{"compound": "LiIr2Ga", "space_group": "Fm-3m", "method": "isotropic Eliashberg theory in PBEsol", "isotropic Eliashberg Tc [K]": 1.6}
{"compound": "ScAl3", "space_group": "Pm-3m", "system": "cell parameters taken from ScPt3", "method": "WC", "electronic density of states near the Fermi level (within about 0.2 eV) [states/eV per atom]": 0.277, "mean magnitude of the group velocity on the Fermi surface [10⁵ m/s]": 8.286}
{"compound": "anatase TiO2", "space_group": "I41/amd", "experimental value": "highest zone-centre phonon 639 cm⁻¹ (anatase, powder, Raman)", "method": "GGA-PBEsol", "remark": "without LO-TO splitting", "ω_max(Γ) [1/cm]": 622}
{"compound": "Tl3CrCl5", "space_group": "P4/mbm", "method": "r2SCAN+U+rVV10", "crystal density [g cm⁻³]": 5.61, "signed distance to the hull of all other phases (positive above) [meV/atom]": 38}
{"compound": "Li2CaSiO4", "space_group": "Pmn21", "method": "r²SCAN", "maximum electromechanical coupling coefficient k_t² [%]": 4.4, "d33,max [pC/N]": 16.4, "piezoelectric coefficient e33 along the direction of its maximum [C m⁻²]": 0.79, "maximum effective transverse piezoelectric coefficient e31,f [C m⁻²]": 1.28, "piezoelectric voltage coefficient g33 along the direction of its maximum [mV m/N]": 141.4, "maximum energy harvesting figure of merit e31,f²/ε [GPa]": 16.5}
{"compound": "B2 RuGa", "space_group": "Pm-3m", "method": "PET-OMAD-S (machine-learned potential)", "longitudinal sound velocity vl (polycrystalline) [km/s]": 5.537, "transverse elastic wave velocity in the polycrystal [km/s]": 2.903, "Debye temperature (elastic) [K]": 407.6}
{"compound": "cubic Li2S(110) surface", "system": "film thickness 10.1 Å", "method": "RPBE", "VBM depth below vacuum [eV]": 5.15}
{"compound": "AlI", "space_group": "P6_3/mmc", "method": "WC", "electronic density of states near the Fermi level (within about 0.2 eV) [states/eV per atom]": 0.162, "mean magnitude of the group velocity on the Fermi surface [10⁵ m/s]": 5.570}